DFT results

1. intermetallic MnRu3 (space group Pmmn): TM electronic density of states near the Fermi level (within about 0.2 eV) 0.925 states/eV per atom
2. bismuth indium sulfide BiInS3 (space group Pnma), (001) face, 13.0 Å thick: r2SCAN meta-GGA conduction band minimum below the vacuum level 4.17 eV
3. intermetallic Rh4AuIn3 (space group P4/mmm): PET-OMat-S (machine-learned potential) (remark: without LO-TO splitting) highest optical phonon frequency at Γ 201 cm-1
4. cubic MgAl2O4(100)/orthorhombic RuAs2(010): r2SCAN+rVV10 minimum interfacial distance 1.93 Å
5. zinc rhodium fluoride ZnRhF5 (space group C2/c): r2SCAN shifted to the HSE06 gap threshold energy for direct absorption of 1 per micrometer 4.00 eV, calculated optical absorption onset relative to Eg 0.77 eV, threshold energy for direct absorption of 10 per micrometer 4.21 eV, direct absorption coefficient at 589 nm 0.00 per μm, theoretical maximum power conversion efficiency of a 0.5 μm thick solar cell from direct absorption 0.3 %
6. scandium tantalum cobalt antimonide ScTaCo2Sb2 (space group Pmn2_1), holes: r2SCAN+SOC (remark: The undoped crystal's own electrons and holes change the coefficient by 10 μV/K or more up to 10¹⁹ per cm³ at 900 K, and the second set's often at heavier doping and lower temperature too. Those values hang on the gap, and on giving electrons and holes the same relaxation time. HSE06 gives these bands a gap of 1.21 eV) S (600 K, doping 1e+18 cm⁻³) 655 uV/K, S (600 K, doping 1e+19 cm⁻³) 458 uV/K, S (600 K, doping 1e+20 cm⁻³) 266 uV/K, S (600 K, doping 1e+21 cm⁻³) 129 uV/K
7. CuTiPSe5 (space group P-1), Cu-on-Ti antisite (Cu_Ti), 2i, frac. coords. 0.23 0.5 0.5, growth conditions minimizing the defect's E_form: r2SCAN+rVV10 with HSE06 band edges (remark: further charges may be stable) formation energy with the Fermi level at midgap 0.91 eV
8. intermetallic ScAgSn (space group P-62m): r2SCAN meta-GGA avg. Bader vol. (Sc) 13.0 Å3, avg. Bader vol. (Ag) 22.1 Å3, avg. Bader vol. (Sn) 28.8 Å3
9. orthorhombic As2O5, O-site N (N_O), lattice site 4a (0.21 0.22 0.25), host decomposition products as atomic reservoirs: r2SCAN with HSE06 band edges defect formation energy of the +1 charge state for EF at the valence band edge 3.99 eV, defect formation energy of the 0 charge state for EF at the valence band edge 4.21 eV, defect formation energy of the -1 charge state for EF at the valence band edge 6.62 eV
10. Ca2SiO3(OH)2 (space group Pbca), (010) surface, ending in CaO2 over CaO, from the bulk band edges: r2SCAN meta-GGA conduction band minimum below the vacuum level 0.79 eV
11. W2B(101) covered by La(111): r2SCAN+rVV10 work of separation 3.53 J m-2, work of adhesion (lesser of the work of separation and twice the metal surface energy) 1.70 J m-2, contact angle θ 0 deg, vertical distance across the interface 2.15 Å
12. ordered Ga0.25Al0.75N (space group C2/m), (001)-plane biaxial strain: -1.5%, cell clamped out of plane: WC calculated smallest valence-to-conduction band gap at the same k-point 3.820 eV; vs experimental value: Ga0.25Al0.75N (alloy, wurtzite, P63mc): band gap 5.25 eV (film, 300 K, deep-UV photoluminescence)